Computed values

Q: What does harmonic phonons in HSE06 (as a correction to r2SCAN's, with PBEsol+U's Born charges) give for cuprous chromite (CuCrO2) (R-3m, No. 166)?
A: The phonon entropy at 298 K calculated with the HSE06 hybrid functional is 73.2 J/(mol K), the CV (298 K, harmonic, HSE06) is 73.6 J/(mol K), the ω_upper/ω_lower of the lowest phonon gap (HSE06, 1 if none) is 1, the HSE06 imaginary soft-mode frequency (most negative value, 0 if none) is 0 cm^-1, the average vibrational frequency calculated with the HSE06 hybrid functional is 381 cm^-1 and the E_ZPE from HSE06 phonons is 70.8 meV atom⁻¹.
When it is measured, the heat capacity is 76.52 J/(mol K) (powder, 298.15 K, DSC and drop calorimetry).

Q: What does harmonic phonons in HSE06 (as a correction to r2SCAN's) give for Li2HfS3 (C2/m, No. 12)?
A: The phonon entropy at 298 K calculated with the HSE06 hybrid functional is 169.8 J/(mol K), the CV (298 K, harmonic, HSE06) is 135.6 J/(mol K), the ω_upper/ω_lower of the lowest phonon gap (HSE06, 1 if none) is 1, the highest Γ-point phonon frequency without LO-TO splitting (HSE06) is 349 cm^-1, the HSE06 imaginary soft-mode frequency (most negative value, 0 if none) is 0 cm^-1 and the minimum Γ-point optical mode frequency with the HSE06 hybrid functional (imaginary modes negative) is 65 cm^-1.

Task: estimate the harmonic phonons in HSE06 (as a correction to r2SCAN's) result for dolomite-type SrSn(BO3)2.
Answer: phonon entropy at 298 K calculated with the HSE06 hybrid functional 164 J/(mol K), CV (298 K, harmonic, HSE06) 159 J/(mol K), ω_upper/ω_lower of the lowest phonon gap (HSE06, 1 if none) 1.21, highest Γ-point phonon frequency without LO-TO splitting (HSE06) 1261 cm^-1, HSE06 imaginary soft-mode frequency (most negative value, 0 if none) 0 cm^-1 and minimum Γ-point optical mode frequency with the HSE06 hybrid functional (imaginary modes negative) 120 cm^-1

Task: estimate the harmonic phonons in HSE06 (as a correction to r2SCAN's) result for ZrSi2O6 (C2/c).
Answer: phonon entropy at 298 K calculated with the HSE06 hybrid functional 132.3 J/(mol K), CV (298 K, harmonic, HSE06) 143.1 J/(mol K), ω_upper/ω_lower of the lowest phonon gap (HSE06, 1 if none) 1.02, highest Γ-point phonon frequency without LO-TO splitting (HSE06) 1116 cm^-1, HSE06 imaginary soft-mode frequency (most negative value, 0 if none) 0 cm^-1 and minimum Γ-point optical mode frequency with the HSE06 hybrid functional (imaginary modes negative) 100 cm^-1

Task: estimate the harmonic phonons in HSE06 (with PBEsol+U's Born charges) result for Li2FeW2O8 (P-1).
Answer: phonon entropy at 298 K calculated with the HSE06 hybrid functional 239 J/(mol K), CV (298 K, harmonic, HSE06) 239 J/(mol K), ω_upper/ω_lower of the lowest phonon gap (HSE06, 1 if none) 1.04, highest Γ-point phonon frequency without LO-TO splitting (HSE06) 933 cm^-1, HSE06 imaginary soft-mode frequency (most negative value, 0 if none) 0 cm^-1 and minimum Γ-point optical mode frequency with the HSE06 hybrid functional (imaginary modes negative) 108 cm^-1

Task: estimate the harmonic phonons in HSE06 (as a correction to r2SCAN's) result for anticotunnite lithium oxide (Li2O).
Answer: phonon entropy at 298 K calculated with the HSE06 hybrid functional 41.4 J/(mol K), CV (298 K, harmonic, HSE06) 53.1 J/(mol K), ω_upper/ω_lower of the lowest phonon gap (HSE06, 1 if none) 1, highest Γ-point phonon frequency without LO-TO splitting (HSE06) 688 cm^-1, HSE06 imaginary soft-mode frequency (most negative value, 0 if none) 0 cm^-1 and minimum Γ-point optical mode frequency with the HSE06 hybrid functional (imaginary modes negative) 156 cm^-1
In the lab, Li2O (Fm-3m) shows a heat capacity of 54.1 J/(mol K) (298 K). In the lab, Li2O (antifluorite, Fm-3m) shows a highest zone-centre phonon of 520 cm⁻¹ (powder, Raman spectroscopy). In the lab, Li2O (cubic, Fm-3m) shows a standard entropy of 37.6 J/(mol K) (298.15 K).

Task: estimate the harmonic phonons in HSE06 (as a correction to r2SCAN's) result for SrGa2B2O7 (Cmcm, No. 63).
Answer: phonon entropy at 298 K calculated with the HSE06 hybrid functional 210 J/(mol K), CV (298 K, harmonic, HSE06) 196 J/(mol K), ω_upper/ω_lower of the lowest phonon gap (HSE06, 1 if none) 1.02, highest Γ-point phonon frequency without LO-TO splitting (HSE06) 1419 cm^-1, HSE06 imaginary soft-mode frequency (most negative value, 0 if none) 0 cm^-1 and minimum Γ-point optical mode frequency with the HSE06 hybrid functional (imaginary modes negative) 57 cm^-1

Task: estimate the harmonic phonons in HSE06 (as a correction to r2SCAN's) result for antifluorite lithium selenide (Li2Se).
Answer: phonon entropy at 298 K calculated with the HSE06 hybrid functional 75.3 J/(mol K), CV (298 K, harmonic, HSE06) 65.4 J/(mol K), ω_upper/ω_lower of the lowest phonon gap (HSE06, 1 if none) 1.52, highest Γ-point phonon frequency without LO-TO splitting (HSE06) 348 cm^-1, HSE06 imaginary soft-mode frequency (most negative value, 0 if none) 0 cm^-1 and minimum Γ-point optical mode frequency with the HSE06 hybrid functional (imaginary modes negative) 280 cm^-1
Measurements on it find a standard entropy of 71.2 J/(mol K) (298 K) and a heat capacity of 71.47 J/(mol K) (298.15 K).

Task: estimate the harmonic phonons in HSE06 (as a correction to r2SCAN's, with PBEsol+U's Born charges) result for NiO (Fm-3m).
Answer: phonon entropy at 298 K calculated with the HSE06 hybrid functional 37.0 J/(mol K), CV (298 K, harmonic, HSE06) 40.2 J/(mol K), ω_upper/ω_lower of the lowest phonon gap (HSE06, 1 if none) 1, highest Γ-point phonon frequency without LO-TO splitting (HSE06) 388 cm^-1, HSE06 imaginary soft-mode frequency (most negative value, 0 if none) 0 cm^-1 and minimum Γ-point optical mode frequency with the HSE06 hybrid functional (imaginary modes negative) 369 cm^-1
In experiments on it, the standard entropy is 9.24 cal/(mol K) (298.1 K, low-temperature calorimetry), the heat capacity is 44.31 J/(mol K) (298 K) and the highest zone-centre phonon is 399 cm⁻¹ (at room temperature, by infrared reflectivity, on a single crystal).

Task: estimate the harmonic phonons in HSE06 (as a correction to r2SCAN's) result for ordered CaHg0.5Zn0.5S2 (I-42m, No. 121).
Answer: phonon entropy at 298 K calculated with the HSE06 hybrid functional 138.4 J/(mol K), CV (298 K, harmonic, HSE06) 92.0 J/(mol K), ω_upper/ω_lower of the lowest phonon gap (HSE06, 1 if none) 1.04, highest Γ-point phonon frequency without LO-TO splitting (HSE06) 294 cm^-1, HSE06 imaginary soft-mode frequency (most negative value, 0 if none) 0 cm^-1 and minimum Γ-point optical mode frequency with the HSE06 hybrid functional (imaginary modes negative) 45 cm^-1

Q: What does harmonic phonons in HSE06 (as a correction to r2SCAN's) give for BiNbO4 (Pnna)?
A: The phonon entropy at 298 K calculated with the HSE06 hybrid functional is 135.0 J/(mol K), the CV (298 K, harmonic, HSE06) is 117.0 J/(mol K), the ω_upper/ω_lower of the lowest phonon gap (HSE06, 1 if none) is 1, the highest Γ-point phonon frequency without LO-TO splitting (HSE06) is 908 cm^-1, the HSE06 imaginary soft-mode frequency (most negative value, 0 if none) is 0 cm^-1 and the minimum Γ-point optical mode frequency with the HSE06 hybrid functional (imaginary modes negative) is 32 cm^-1.
Measurements on BiNbO4 (Pnna) find a highest zone-centre phonon of 894 cm⁻¹ (powder, Raman scattering at room temperature). Measurements on BiNbO4 (phase not stated) find a standard entropy of 147.9 J/(mol K) (298.15 K, low-temperature heat capacity) and a heat capacity of 121.3 J/(mol K) (298.15 K).

Q: What does harmonic phonons in HSE06 (as a correction to r2SCAN's, with PBEsol+U's Born charges) give for MgNiGe2O6 (C2/c, No. 15)?
A: The phonon entropy at 298 K calculated with the HSE06 hybrid functional is 164 J/(mol K), the CV (298 K, harmonic, HSE06) is 179 J/(mol K), the ω_upper/ω_lower of the lowest phonon gap (HSE06, 1 if none) is 1.03, the highest Γ-point phonon frequency without LO-TO splitting (HSE06) is 851 cm^-1, the HSE06 imaginary soft-mode frequency (most negative value, 0 if none) is 0 cm^-1 and the minimum Γ-point optical mode frequency with the HSE06 hybrid functional (imaginary modes negative) is 118 cm^-1.

Task: estimate the harmonic phonons in HSE06 (as a correction to r2SCAN's) result for PbTi2O6 (C2/m, No. 12).
Answer: phonon entropy at 298 K calculated with the HSE06 hybrid functional 168.3 J/(mol K), CV (298 K, harmonic, HSE06) 169.2 J/(mol K), ω_upper/ω_lower of the lowest phonon gap (HSE06, 1 if none) 1, highest Γ-point phonon frequency without LO-TO splitting (HSE06) 751 cm^-1, HSE06 imaginary soft-mode frequency (most negative value, 0 if none) 0 cm^-1 and minimum Γ-point optical mode frequency with the HSE06 hybrid functional (imaginary modes negative) 102 cm^-1

Task: estimate the harmonic phonons in HSE06 (as a correction to r2SCAN's) result for Ga2Si2O7 (P2_1/c, No. 14).
Answer: phonon entropy at 298 K calculated with the HSE06 hybrid functional 164 J/(mol K), CV (298 K, harmonic, HSE06) 178 J/(mol K), ω_upper/ω_lower of the lowest phonon gap (HSE06, 1 if none) 1.04, highest Γ-point phonon frequency without LO-TO splitting (HSE06) 1198 cm^-1, HSE06 imaginary soft-mode frequency (most negative value, 0 if none) 0 cm^-1 and minimum Γ-point optical mode frequency with the HSE06 hybrid functional (imaginary modes negative) 101 cm^-1